Computed values

r2SCAN+rVV10 predicts that strontium nitride iodide (Sr₂NI) [No. 166] has a volume of 27 Å³ per atom. In the lab, it shows a volume of 26.83 Å³/atom (diffraction).